Computed values

r2SCAN+D3(BJ) predicts that S (P2_12_12_1) has an a-axis lattice constant of 6.811 Å, a unit-cell edge length b of 7.034 Å and a c of 8.206 Å. rVV10 gives PtTeSe4 (C2/m) an a-axis lattice constant of 12.37 Å, a unit-cell edge length b of 3.902 Å and a c of 7.124 Å. r²SCAN predicts that NaLaTi2O6 (P4/mmm) (+1.6% [110] uniaxial strain) has an a-axis lattice constant of 3.891 Å, a c of 7.791 Å, a ρ_calc of 4.980 g/cm³, an average distance from each atom to its closest neighbor of 2.086 Å, a shortest La–neighbor distance in the first coordination shell of 2.663 Å and a longest La bond length in the first coordination shell of 2.778 Å. r²SCAN predicts that Mo3Sb7 (Im-3m) has an a-axis lattice constant of 9.620 Å. Measurements on it find a = 9.551 Å (cubic Ir3Ge7-type, powder X-ray diffraction). r²SCAN predicts that a B dopant on a Si site (site 1 of 5) in Sn3Si5Ge8 (P3m1) (on 1 of 15 sublattice sites) has an a-axis lattice constant of 4.020 Å, a c of 26.89 Å, an average nearest-neighbor distance at the 4-coordinate dopant site of 2.187 Å and a volume change per atom of -1.802 %. r²SCAN gives CaAg2Al2 (P4/nmm) an a-axis lattice constant of 4.323 Å, a c of 11.05 Å, a ρ_calc of 4.983 g/cm³, an average distance from each atom to its closest neighbor of 2.733 Å and an average distance from Ca to its 16 nearest neighbors of 3.411 Å. optB86b-vdW predicts that Tl2TeBr6 (P4/mnc) has an a-axis lattice constant of 7.292 Å and a c of 11.065 Å. When it is measured, a = 7.468 Å (X-ray powder diffraction). r²SCAN predicts that NiCu2Sn4 (C2/m) (+1% [001] uniaxial strain) has an a-axis lattice constant of 12.35 Å, a unit-cell edge length b of 4.127 Å, a c of 5.417 Å, a ρ_calc of 8.251 g/cm³, an average distance from each atom to its closest neighbor of 2.589 Å and a shortest Ni–neighbor distance in the first coordination shell of 2.544 Å. r²SCAN predicts that CoIrGe2 (Pmn21) (-1% uniaxial strain along [010]) has an a-axis lattice constant of 3.507 Å, a unit-cell edge length b of 5.341 Å, a c of 6.174 Å, a ρ_calc of 11.38 g/cm³, an average distance from each atom to its closest neighbor of 2.401 Å and a shortest Ir–neighbor distance in the first coordination shell of 2.406 Å. r²SCAN predicts that Sc4HfPd5 (P4/mmm) has an a-axis lattice constant of 3.294 Å, a c of 16.61 Å, a ρ_calc of 8.206 g/cm³, an average distance from each atom to its closest neighbor of 2.833 Å and a minimum atomic pair distance r_min of 2.814 Å. r²SCAN gives InBiO4 (Cmmm) an a-axis lattice constant of 6.794 Å, a unit-cell edge length b of 7.052 Å, a c of 3.346 Å, a ρ_calc of 8.033 g/cm³, an average distance from each atom to its closest neighbor of 2.102 Å and an average distance from Bi to its 6 nearest neighbors of 2.117 Å. r²SCAN predicts that a Cd dopant on a Sn site (7-fold site) in Co3Sn7 (Im-3m) (on 1 of 28 sublattice sites) has an a-axis lattice constant of 9.158 Å, an average nearest-neighbor distance at the 7-coordinate dopant site of 2.821 Å and a volume change per atom of -0.282 %. r²SCAN gives Ti2V2C3N (R-3m) an a-axis lattice constant of 2.980 Å, a c of 29.12 Å, a ρ_calc of 5.509 g/cm³ and an average distance from each atom to its closest neighbor of 2.099 Å. r²SCAN gives AgBi (Pmma) an a-axis lattice constant of 5.774 Å, a unit-cell edge length b of 4.491 Å, a c of 7.653 Å, a ρ_calc of 10.61 g/cm³, an average distance from each atom to its closest neighbor of 2.932 Å and an average distance from Bi to its 12 nearest neighbors of 3.427 Å. HSE06+D3 gives Ru2Ge3 (P-4c2) an a-axis lattice constant of 5.646 Å and a c of 9.099 Å. In experiments on it, a = 5.67, c = 9.184 Å (diffraction). r²SCAN predicts that Cu2SrSnSe4 (I-42m) has an a-axis lattice constant of 6.729 Å, a c of 8.901 Å, a ρ_calc of 5.350 g/cm³, an average distance from each atom to its closest neighbor of 2.586 Å, a shortest Se–neighbor distance in the first coordination shell of 2.507 Å and a longest Se bond length in the first coordination shell of 2.539 Å.